DFT results

Calculations on Zr2RuIrSn2 (P-4m2) with DFT (r2SCAN) yield a theoretical bandgap of 0.00 eV.
When NaNCO (R3m) is measured, the formation enthalpy is -1.05 eV/atom (298.15 K, critically evaluated thermochemical data). Calculations on NaNCO (R3m) with MS2 yield a ΔH_f of -0.91 eV/atom.
With DFT (PBEsol), we obtain for Zr2Ru3Sb2 (R3m) (temperature: 300) a four-phonon scattering fraction for heat-carrying phonons at 300 K (BTE, PBEsol) of 4 %, a phonon mean free path at 50% cumulative lattice thermal conductivity at 300 K (BTE, PBEsol) of 33.7 nm and a relative increase in κ_L of the isotopically pure crystal over natural abundance at 300 K in PBEsol of 7.7 %.
With r2SCAN+rVV10, we obtain for SrCd2As2 (P-3m1) a ΔH_f of -0.78 eV/atom.
Calculations on CsMnHP3O10 (C2) with DFT (r2SCAN) yield a theoretical smallest direct band-gap energy E_g,dir of 1.11 eV.
Calculations on NbRu2Al (P4/mmm) with PET-OMAD-S (machine-learned potential) yield a ΔH_f of -0.57 eV/atom.
With DFT (r2SCAN), we obtain for defect chalcopyrite HgAl2Te4 an electron effective mass m* of 0.28 mₑ.
Calculations on AlOBr (Pca2_1) with r2SCAN+rVV10 yield a frequency of the highest optical mode at q = 0 neglecting LO–TO splitting of 758 cm⁻¹, a frequency of the most intense Raman mode in the 120–400 cm⁻¹ range of 168 cm⁻¹, a differential Raman cross-section per unit volume of the most intense peak between 120 and 400 cm⁻¹ of 146.0 10⁻⁹ per cm and steradian, a total Raman scattering efficiency in the 120–400 cm⁻¹ range (excluding LO modes) of 173.8 10⁻⁹ per cm and steradian and an area of the most intense Raman band in the 120–400 cm⁻¹ range as a percentage of the full-spectrum area of 55 %.
Calculations on RhO2 (P4_2/mnm) (-4.5% isotropic strain within the (110) plane) with PET-MAD-S 1.6 (machine-learned potential) yield a volume of 9.7 Å^3/atom.
Experiment gives BiOCl (P4/nmm) a formation enthalpy of -87.7 kcal/mol (298 K). With DFT (PBE), we obtain for tetragonal BiOCl a ΔH_f of -1.26 eV/atom.
With PET-OMAD-S (machine-learned potential), we obtain for ordered Cs0.25Rb0.75I (Pm-3m) an isotropic aggregate V_S of 1.099 km s⁻¹ and a Debye temperature Θ_D from the average sound velocity of 98.74 K.
Calculations on Cu2ZnMn2Se4 (Fmm2) with DFT (r2SCAN) yield a ρ_calc of 5.37 g/cm^3, an E_hull (compound itself excluded from the hull) of 63 meV atom⁻¹ and a cohesion energy of 3.47 eV/atom.
Calculations on Ac2BiTe (Fd-3m) with DFT (r2SCAN) yield a volume of 39.5 Å^3/atom.
With PET-OMAD-S (machine-learned potential), we obtain for Cs3BrCl2 (P-3m1) an isotropic aggregate V_S of 1.480 km s⁻¹ and a Debye temperature Θ_D from the average sound velocity of 149.6 K.
Calculations on TlFeF4 (P2_1/m) with r2SCAN+U yield a ΔH_f of -2.44 eV/atom.
With DFT-LDA, we obtain for an atomically thin sheet of InS an E_vac − E_VBM of 6.61 eV.
With r2SCAN with the coupling to phonons, we obtain for PtAg3 (Pm-3m) a Sommerfeld constant γ from r2SCAN of 3.36 mJ/(mol K²).
Calculations on Rb6Po2S (P-62m) with the RPA on the volume (on PBEsol's orbitals) yield a RPA equilibrium volume of 42.74 Å^3/atom.
With DFT (r2SCAN), we obtain for the (111) surface of Y2NiRu (Fm-3m) a surface energy of 1.49 J/m².
With DFT (r2SCAN), we obtain for Zr3AlC (Cmcm) a ΔH_f of -0.68 eV/atom.
Calculations on ScNi2CuZn2 (P6/mmm) with DFT (r2SCAN) yield a rigidity modulus of 51 GPa and a Young's modulus of 135 GPa.
Calculations on orthorhombic CsH2AsO4 with hybrid DFT (HSE06) yield a theoretical smallest direct band-gap energy E_g,dir of 6.14 eV.
Calculations on La2NiIrSi2 (Imm2) with DFT (PBEsol) yield a ρ_calc of 7.93 g/cm^3 and a D(E_F) of 0.73 per eV per atom.
With DFT (PBE), we obtain for CSi5 (C2/m) a bulk modulus of 109 GPa.